Simulation summary

Fe5Ni6Ge, (001) film, about 10 Å thick (on the ordered crystal's own axes) | PBEsol | vacuum work function: 4.73 eV
Fe₆Ga (R3̄m), (101̄4)-oriented surface | r2SCAN | vacuum work function: 4.11 eV
TiAl2 (I41/amd), (101) surface, ending in Al over Al, Al and Ti | r2SCAN | vacuum work function: 4.20 eV
HfFe6Ge6 (P6/mmm), (11-20) surface | r2SCAN | vacuum work function: 4.13 eV
TiNb₂CN₂ (I4/mmm), (110)-oriented surface, thickness t = 6.5 Å | PBEsol | vacuum work function: 3.17 eV
AgCu₂Zn₃ (P4/mmm), (110)-oriented surface, thickness t = 6.0 Å | PBEsol | vacuum work function: 4.61 eV
Ti₂B₃ (Cmcm), (010)-oriented surface, top layer Ti, then B | r2SCAN | vacuum work function: 3.77 eV
LaAlSi₂ (P3̄m1), (112̄0)-oriented surface, thickness t = 4.2 Å | r2SCAN | vacuum work function: 3.80 eV
La₃Sn₇ (Cmmm), (010)-oriented surface, top layer Sn, then La | r2SCAN | vacuum work function: 3.31 eV
IrRh (Pmmn), (100)-oriented surface, thickness t = 12.1 Å | MS0 | vacuum work function: 4.69 eV
SrMg₄Ga₂ (Cmmm), (100)-oriented surface, thickness t = 9.0 Å | PBEsol | vacuum work function: 3.41 eV
TmNi₄In (F4̄3m), (111)-oriented surface, top layer half a plane of In, then 3 Ni | r2SCAN | vacuum work function: 4.31 eV
YGe2 (Cmmm), (001) surface, ending in Y2Ge3 over Y2Ge5 | r2SCAN | vacuum work function: 3.62 eV
tetragonal BaNi₂As₂ (I4/mmm), (001)-oriented surface, spin polarisation off | r2SCAN | vacuum work function: 1.18 eV
wurtzite-derived orthorhombic ZnSnN₂ (Pna2₁), (110)-oriented surface | r2SCAN | vacuum work function: 5.08 eV; vs measured: ZnSnN2 (Pna21): work function = 4.04 eV (film, (001) face, UPS)
ordered Ta₀.₂Nb₀.₈Mo (P4/mmm), (100)-oriented surface, top layer TaNb₄, then 5 Mo | r2SCAN | vacuum work function: 3.81 eV
Sc₅Sb₂Te₂ (Cmce), (011)-oriented surface | r2SCAN+rVV10 | vacuum work function: 3.65 eV
Ti₃SnO (Cmcm), (130)-oriented surface | r2SCAN | vacuum work function: 3.93 eV
MgPtAgGa (F4̄3m), (110)-oriented surface, thickness t = 6.7 Å | PBEsol | vacuum work function: 4.36 eV
Zr3Pd2In (P4/mmm), (110) surface, 8.9 Å film | r2SCAN+rVV10 | vacuum work function: 3.92 eV
Sr₄Ca₃Sn₃N₂ (Cmmm), (021)-oriented surface, top layer Sr, then Sn | r2SCAN | vacuum work function: 2.61 eV
BiSn₂Te₃ (Cmcm), (041)-oriented surface | r2SCAN+rVV10 | vacuum work function: 4.10 eV
Mg₂Sc₂Cu (I4/mmm), (110)-oriented surface, thickness t = 9.2 Å | PBEsol | vacuum work function: 3.51 eV
Sc2HfN3 (Immm), (010) surface | r2SCAN | vacuum work function: 1.97 eV